{"compound": "CuZn3Ga", "space_group": "Cmcm", "method": "r²SCAN", "elastic stiffness C44 [GPa]": 53.8, "elastic stiffness C55 [GPa]": 41.2, "elastic stiffness C66 [GPa]": 72.4}
{"compound": "Pd6Ag2BP", "space_group": "R-3", "method": "r²SCAN", "number of 4d electrons per palladium atom in filled states": 9.3, "band center ε_4d − EF of occupied Pd states [eV]": -3.01, "number of 4d electrons per silver atom in filled states": 9.8, "band center ε_4d − EF of occupied Ag states [eV]": -4.36, "number of 2p electrons per boron atom in filled states": 2.3, "band center ε_2p − EF of occupied B states [eV]": -4.71}
{"compound": "CdIn2Se4", "space_group": "I-42m", "method": "r²SCAN", "magnetic moment [μ_B/atom]": 0.00}
{"compound": "Bi2Te3", "space_group": "C2/m", "method": "r2SCAN+rVV10", "number of 6s electrons per bismuth atom in filled states": 2.0, "centre of gravity of the occupied Bi 6s states with respect to the top of the valence band [eV]": -10.63, "number of 6p electrons per bismuth atom in filled states": 2.6, "number of 5s electrons per tellurium atom in filled states": 1.9, "centre of gravity of the occupied Te 5s states with respect to the top of the valence band [eV]": -10.47, "number of 5p electrons per tellurium atom in filled states": 4.3}
{"compound": "α-La2S3", "method": "HSE06", "lattice parameter a [Å]": 7.595, "cell parameter along the b axis [Å]": 4.147, "c-axis length [Å]": 15.871, "measured": "a = 7.66, b = 4.22, c = 15.95 Å (diffraction, on the paper's own axes)"}
{"compound": "RbAcCuO3", "space_group": "C2/m", "method": "r2SCAN+U", "minimum copper–oxygen bond distance d_min [Å]": 1.93, "minimum actinium–oxygen bond distance d_min [Å]": 2.51, "minimum rubidium–oxygen bond distance d_min [Å]": 2.90}
{"compound": "hexagonal TaB2 (10-12)/tetragonal InGaSb2 (001) [zincblende (100)]", "method": "r2SCAN+rVV10", "remark": "this method failed a lab check: work of separation", "interfacial work of separation [J/m²]": 2.21}
{"compound": "Rb2Ti4O9", "space_group": "C2/m", "method": "r2SCAN shifted to the HSE06 gap", "absorption threshold for vertical transitions at α = 1 μm⁻¹ [eV]": 4.87, "calculated onset energy in excess of the band gap Eg [eV]": 0.08, "absorption threshold for vertical transitions at α = 10 μm⁻¹ [eV]": 5.16, "direct absorption coefficient at 589 nm [per μm]": 0.00, "ideal solar cell efficiency for a 0.5 μm thick absorber with direct absorption only [%]": 0.0}